Computed values

Task: estimate the r2SCAN result for LaAg4Sc3S8 (No. 156).
Answer: volume 22.1 Å³ per atom

Task: estimate the HSE06 result for KLaSrF6 (P3).
Answer: volume 15.4 Å³ per atom

Task: estimate the r2SCAN result for SrCePt2As2 (No. 164).
Answer: volume 22.7 Å³ per atom

Task: estimate the PET-OMat-S (machine-learned potential) result for LuPd2Au (No. 12).
Answer: volume 17.5 Å³ per atom

Task: estimate the r2SCAN result for Sr3TiGe2O9 (No. 164).
Answer: volume 11.3 Å³ per atom

Task: estimate the r2SCAN+rVV10 result for Sr3YTe4 (Cmmm).
Answer: volume 34.4 Å³ per atom

Q: What does PET-MAD-S 1.6+D3(BJ) (machine-learned potential) give for FrRbNa2OBr2 (I4mm)?
A: The volume is 29.7 Å³ per atom.

Q: What does PET-OMAD-S (machine-learned potential) give for Nb2V3Al (R-3m) (+1.2% biaxial strain in the (11-20) plane)?
A: The volume is 15.0 Å³ per atom.

Task: estimate the r2SCAN+D3(BJ)-ATM result for alpha-Zn3V2O8.
Answer: volume 11.0 Å³ per atom

Q: What does HSE06 give for Rb2TiSb2 (No. 72)?
A: The volume is 41.1 Å³ per atom.

Q: What does PBEsol give for Cu5Al3 (No. 65)?
A: The volume is 12.4 Å³ per atom.

As measured, unstrained CsPbBr3 (Pnma) has a volume of 39.83 Å³/atom (diffraction).
Q: What does PBEsol give for tetragonal CsPbBr3 (ε_[001] = -1%, uniaxial)?
A: The volume is 39.1 Å³ per atom.

Task: estimate the r2SCAN result for LuOsO4 (No. 2).
Answer: volume 11.8 Å³ per atom

Q: What does r2SCAN give for Pb3Ga3Ge2SbO14 (No. 150)?
A: The volume is 13.8 Å³ per atom.

Q: What does PBEsol give for LiCo2P2 (No. 139)?
A: The volume is 12.1 Å³ per atom.

Task: estimate the r2SCAN result for Ag5AuZn6 (No. 71).
Answer: volume 15.5 Å³ per atom